Experimental results

By experiment, one obtains for NiMnSb (C1, F-43m, 12 atoms per cell) a volume of the unit cell of 205 Å³. By experiment, one obtains for Rb3Mn2F7 (tetragonal, K3Mn2F7 type, I4/mmm, Z = 2, X-ray powder diffraction) a volume of the unit cell of 397 Å³. Measurements on NaPb3 (Pm-3m, 4 atoms per cell, diffraction) yield a volume of the unit cell of 116 Å³. Measurements on LuInAu2 (Fm-3m, Z = 4, diffraction) yield a volume of the unit cell of 318 Å³. Measurements on EuPtSi3 (BaNiSn3-type tetragonal, I4mm, Z = 2) yield a volume of the unit cell of 180 Å³. By experiment, one obtains for Cu6O8YCl (Fm-3m, 64 atoms per cell, 298 K, neutron powder diffraction) a volume of the unit cell of 793 Å³. Measurements on TaAl3 (TiAl3 type (D0_22), I4/mmm, Z = 4, face-centred F4/mmm cell) yield a volume of the unit cell of 251 Å³. By experiment, one obtains for Al (Fm-3m, 4 atoms per cell) a volume of the unit cell of 69 Å³. Measurements on NiSe (sederholmite (β), P63/mmc, 4 atoms per cell, Ni rich) yield a volume of the unit cell of 62 Å³. Measurements on PtSb (NiAs type, P63/mmc, 4 atoms per cell) yield a volume of the unit cell of 81 Å³. By experiment, one obtains for Rb2MnF6 (cubic, K2PtCl6 type, Fm-3m, 36 atoms per cell, X-ray powder diffraction) a volume of the unit cell of 599 Å³. By experiment, one obtains for LaSF (P4/nmm, 6 atoms per cell, diffraction) a volume of the unit cell of 114 Å³. By experiment, one obtains for Ti3Ir (A15, Pm-3n, 8 atoms per cell) a volume of the unit cell of 126 Å³. By experiment, one obtains for ZrSiO4 (zircon, I41/amd, 24 atoms per cell) a volume of the unit cell of 258 Å³. By experiment, one obtains for NaPb (tI64, I41/acd, Z = 32) a volume of the unit cell of 1990 Å³. By experiment, one obtains for TbBi (NaCl type, Fm-3m, Z = 4) a volume of the unit cell of 247 Å³. By experiment, one obtains for ErAl2Ge2 (trigonal CaAl2Si2-type, P-3m1, Z = 1, 300 K, powder XRD) a volume of the unit cell of 101 Å³. By experiment, one obtains for H13C6NCl2 (P212121, 88 atoms per cell, 200 K, diffraction) a volume of the unit cell of 873 Å³. By experiment, one obtains for LiB6H6 (Pa-3, 104 atoms per cell, 293 K, diffraction) a volume of the unit cell of 878 Å³. Measurements on Cu3PS4 (Pmn21, Z = 2, single crystal, 296 K, single-crystal XRD) yield a volume of the unit cell of 281 Å³. By experiment, one obtains for HoV6Sn6 (P6/mmm, Z = 1, single crystal, 295 K, single-crystal X-ray diffraction) a volume of the unit cell of 242 Å³. Measurements on SrSnB2O6 (R-3, hexagonal axes, Z = 3, diffraction) yield a volume of the unit cell of 354 Å³. Measurements on TaP2C16Br4 (P212121, 92 atoms per cell, diffraction) yield a volume of the unit cell of 2280 Å³. Measurements on BaFeO3 (R3m, hexagonal axes, 60 atoms per cell, 293 K, diffraction) yield a volume of the unit cell of 785 Å³. Measurements on LiZnVO4 (Zn2SiO4 type, R-3, hexagonal axes, 126 atoms per cell) yield a volume of the unit cell of 1650 Å³. By experiment, one obtains for PdF2 (cubic, distorted fluorite type, Pa-3, Z = 4, 293 K, neutron diffraction) a volume of the unit cell of 151 Å³. Measurements on LiCo2P3O10 (P21/m, Z = 2, 298 K, diffraction) yield a volume of the unit cell of 360 Å³. Measurements on Na2Al2Sb3 (P21/c, Z = 8, 293 K, diffraction) yield a volume of the unit cell of 1570 Å³. Measurements on SrCu2Si2 (ThCr2Si2 type, I4/mmm, 10 atoms per cell) yield a volume of the unit cell of 176 Å³. Measurements on CuSbS2 (Pnma, Z = 4, diffraction) yield a volume of the unit cell of 331 Å³. Measurements on K3AuO (Pm-3m, Z = 1, X-ray diffraction) yield a volume of the unit cell of 144 Å³. By experiment, one obtains for BaCuNd2O5 (P4/mbm, 18 atoms per cell) a volume of the unit cell of 261 Å³.